{"formula": "cubic cesium cadmium chloride", "sg": "Pm-3m", "xc": "r²SCAN", "cell length a [Å]": 5.264, "D_calc [g/cm³]": 4.003, "⟨dNN⟩ [Å]": 2.850, "experiment": "a = 5.2 Å (diffraction); CsCdCl3 (P63/mmc): density = 3.96 g/cm³ (single crystal, measured density)"}
{"formula": "pyrite-type rhodium diselenide", "xc": "revPBE", "cell length a [Å]": 6.116, "experiment": "a = 6.002 Å (pyrite, 66.7 at.% Se, X-ray powder diffraction)"}
{"formula": "hexagonal InV4C2Sb", "sg": "P-6m2", "xc": "r²SCAN", "cell length a [Å]": 3.119, "unit-cell parameter c [Å]": 12.80, "D_calc [g/cm³]": 7.154, "⟨dNN⟩ [Å]": 2.250, "minimum interatomic distance [Å]": 2.045}
{"formula": "cubic Na9NTe3", "sg": "Pm-3m", "xc": "GGA-PBEsol", "cell length a [Å]": 6.912, "D_calc [g/cm³]": 3.036, "⟨dNN⟩ [Å]": 2.750}